Calculated properties

Task: estimate the r2SCAN result for the potassium nickel selenide KNi4Se4 in Cmmm (remark: the magnetic order is undecided).
Answer: net magnetic moment 0.00 μB/atom

Task: estimate the PBEsol result for the indium aluminum phosphide InAlP2 in P3m1 (+1.6% biaxial strain parallel to (0001), zero out-of-plane strain).
Answer: mean distance to the nearest neighbour 2.434 Å, shortest distance from In to its first shell of neighbours 2.525 Å and longest distance from In to its first shell of neighbours 2.568 Å

Q: What does r2SCAN+U give for stibivanite (VSb2O5) in C2/c?
A: The volume is 15.1 Å³/atom.
When it is measured, the volume is 14.76 Å³/atom (diffraction).

Q: What does PBEsol give for SrCu2As2 in I4/mmm?
A: The formation energy is -0.53 eV/atom.

Task: estimate the r2SCAN result for the barium lead titanium oxide BaPbTi2O6 in I4mm.
Answer: net magnetic moment 0.00 μB/atom

Task: estimate the PBEsol result for the Pt-Cu compound PtCu2 in Fd-3m.
Answer: density of states within about 0.2 eV of the Fermi level 0.340 states/eV per atom, shear modulus (Hill average) 69.13 GPa, Young's modulus (Hill average) 186.7 GPa, elastic constant C11 277.5 GPa, elastic constant C12 173.8 GPa and elastic constant C44 83.84 GPa

Task: estimate the HSE06 result for Pb3(BO3)2 in C2/m.
Answer: calculated band gap 3.73 eV

Task: estimate the PBEsol result for gamma-CuTi-type AgTi (remark: doubtful).
Answer: density of states within about 0.2 eV of the Fermi level 0.495 states/eV per atom and mean Fermi velocity 3.610 10⁵ m/s

Q: What does PBEsol give for HfO6SiZr in P1?
A: The static dielectric constant is 4.9.

Q: What does r2SCAN give for half-Heusler AuScSn?
A: The density is 8.87 g/cm³, the energy above competing phases is -167 meV/atom and the cohesive energy is 4.42 eV/atom.

Q: What does r2SCAN give for the vanadium oxide V2O5 in Cc (nonmagnetic calculation)?
A: The density is 2.26 g/cm³ and the cohesive energy is 5.80 eV/atom.
In the lab, V2O5 (Pmmn) shows a cohesive energy of 5.68 eV per atom (atomization enthalpy at 298 K, from measured heats, thermochemical cycle). In the lab, V2O5 (orthorhombic, Pmmn) shows a density of 3.35 g/cm³ (theoretical density).

Q: What does PBE give for the cesium manganese sulfide Cs5MnS4 in I222?
A: The density is 3.37 g/cm³, the energy above competing phases is 33 meV/atom and the cohesive energy is 2.96 eV/atom.

Task: estimate the r2SCAN result for the platinum boride Pt3B2 in P63/mmc (nonmagnetic calculation).
Answer: shear modulus 60 GPa and Young's modulus 167 GPa

Task: estimate the PET-MAD-S 1.6 (machine-learned potential) result for AlBP2 in R3m ([0001] axis strained by +1.6%, remaining dimensions unchanged).
Answer: lowest optical phonon at the zone centre (negative if imaginary) 148.9 cm⁻¹

Q: What does PET-OMAD-S (machine-learned potential) give for the vanadium boride V3B2 in P4/mbm?
A: The formation energy is -0.77 eV/atom.
As measured, it has a formation enthalpy of -72.6 kcal/mol (298 K).

Q: What does r2SCAN give for the zirconium aluminum carbide Zr4Al2C5 in P-3m1?
A: The bulk modulus is 198 GPa.